When a two-dimensional (2D) nanosheet of CdI2-type titanium ditelluride (layer number N = 1) is calculated with PBE+D3(BJ), the cleavage energy E<sub>cl</sub> is 0.63 J/m².
When NaLiBr<sub>2</sub> (sodium lithium bromide) [Pmn2<sub>1</sub>] is calculated with r²SCAN, the max. k_t² is 18.6 %, the maximum longitudinal piezoelectric coefficient d<sub>33</sub> is 40.1 pC/N, the largest e<sub>33</sub> over all crystal orientations is 0.56 C/m², the maximum longitudinal piezoelectric voltage coefficient is 456.2 mV m/N, the piezoelectric d coefficient for hydrostatic loading is 13.7 pC/N and the largest shear component of the piezoelectric tensor d<sub>ij</sub> is 41.7 pC/N.
When Br<sub>Se</sub> in ZnGeCSe [R3m] (1 of 7 replaced) is calculated with PBE+D3 (remark: doubtful: it includes the strain energy of another functional's geometry), the ΔE<sub>sub</sub> is 0.27 eV.
We ran a learned potential, harmonic, on a structure that the potential relaxed and DFT didn't on HgNa<sub>2</sub>SiS<sub>4</sub> [I-4] and found that its lowest Γ-point optical phonon frequency from a machine-learned potential (negative if imaginary) is 51 cm-1, its highest zone-centre mode wavenumber from an ML force field neglecting LO/TO splitting is 529 cm-1, its phonon ω<sub>min</sub> over cell-doubling q (ML potential, < 0 if imaginary) is -13 cm-1, its largest imaginary phonon frequency from a machine-learning potential (given as negative, 0 if none) is -22 cm-1 and its maximum phonon frequency (machine-learning potential) is 571 cm-1.
We ran r²SCAN on Pt<sub>4</sub>Sb<sub>3</sub>TeCl [Pm] and found that its theoretical density is 8.76 g/cm³, its E<sub>compound</sub> − E<sub>competing</sub> phases is 102 meV per atom, its cohesive energy is 4.17 eV per atom and its DOS at the Fermi level is 0.35 per eV per atom.
We ran r²SCAN on Fe<sub>5</sub>Pt<sub>3</sub> intermetallic [Cmmm] and found that its theoretical density is 13.23 g/cm³, its cohesive energy is 5.29 eV per atom and its DOS at the Fermi level is 0.53 per eV per atom.
When a (111) film of NbCd3 (about 12 Å thick) is calculated with GGA-PBE, the calculated band gap is 0.00 eV.
We ran r²SCAN, from the optical spectrum on Ca<sub>2</sub>In<sub>5</sub>Si (calcium indium silicide) [P4/mmm] and found that its conduction-electron plasma energy is 7.11 eV.
When Li<sub>4</sub>CoTiO<sub>6</sub> (lithium cobalt titanium oxide) [C2] is calculated with r²SCAN+U, the maximum magnetic moment on an individual atom is 1.03 μ_B, the J<sub>s</sub> is 0.00 T and the energy advantage of parallel spin alignment over the best alternative arrangement is -1 meV per magnetic atom.
We ran Boltzmann equation in r²SCAN on Sm2VO4(PO4) [I-4m2] and found that its fraction of the phonon thermal conductivity carried by interband tunneling at 300 K (r2SCAN BTE) is 3 %, its κ<sub>l</sub>,avg at T = 300 K (r²SCAN) is 8.09 W m-1 K-1, its κ<sub>L</sub> anisotropy (max/min) at 300 K from the r²SCAN phonon BTE is 1.32, its minimum over directions of the lattice thermal conductivity κ<sub>l</sub> at 300 K from r2SCAN Boltzmann transport is 7.31 W m-1 K-1 and its mean phonon Γ/ω (r2SCAN, 300 K) is 1.5 %.
When AlB2-type calcium diboride is calculated with PBEsol with the coupling to phonons, the γ is 4.07 mJ/(mol K²).
When ilmenite-type manganese metastannate [R-3] is calculated with r²SCAN+U, the theoretical density is 6.08 g/cm³ and the E<sub>compound</sub> − E<sub>competing</sub> phases is 1 meV per atom.
When Tb<sub>2</sub>Rh<sub>3</sub>In intermetallic [R-3m] is calculated with r²SCAN, the formation energy per atom is -0.77 eV per atom.
When AlB2-type zirconium diboride (at 10 gigapascals) is calculated with PET-MAD-S 1.6 (machine-learned potential), the volume is 9.8 Å³ per atom. As measured, ZrB2 (P6/mmm) at ambient pressure has a volume of 10.18 Å³/atom (diffraction).
We ran r²SCAN+rVV10 on Na<sub>2</sub>CdSn intermetallic [P6<sub>3</sub>/mmc] and found that its width of the photon-energy interval showing hyperbolic behaviour is 0.00 eV, its chroma in the L*a*b* color space is 6, its L* colour parameter is 78, its a* is -5, its color coordinate b* is -5 and its solar absorption efficiency of a flat surface is 52 %.
We ran r²SCAN+U on Co<sub>2</sub>Pt<sub>3</sub>O<sub>8</sub> (cobalt platinum oxide) [R-3m] and found that its theoretical density is 9.10 g/cm³ and its E<sub>compound</sub> − E<sub>competing</sub> phases is 132 meV per atom.
When NaLi<sub>3</sub>B<sub>4</sub>F<sub>16</sub> [P2/m] is calculated with GGA-PBEsol, the formation energy per atom is -2.98 eV per atom.
When Mn3Fe3BAs2 [P-62m] is calculated with r²SCAN, the magnetic moment is 1.67 μB per atom.
When InHfF7 [Amm2] is calculated with HSE, the magnetic moment is 0.00 μB per atom.
We ran r²SCAN on VW3 [Fm-3m] and found that its theoretical density is 16.44 g/cm³, its cohesive energy is 7.24 eV per atom and its DOS at the Fermi level is 0.39 per eV per atom.
We ran HSE06@PBE on BiTlSeTe(11-20) surface [R3m] (8.7 Å thick layer) and found that its E<sub>vac</sub> − E<sub>CBM</sub> is 3.53 eV.
When a two-dimensional (2D) nanosheet of CoNiBr<sub>4</sub> (cobalt nickel bromide) [C2/m] (2L) is calculated with rev-vdW-DF2, the WF is 6.02 eV.
We ran PET-OMat-S (machine-learned potential) on IrCuAl<sub>2</sub> intermetallic [P6<sub>3</sub>mc] and found that its volume is 14.8 Å³ per atom.
We ran time-dependent LDA on VOs<sub>3</sub>Rh<sub>2</sub> intermetallic [P-62m] and found that its main EELS peak energy (TDDFT) is 30.4 eV.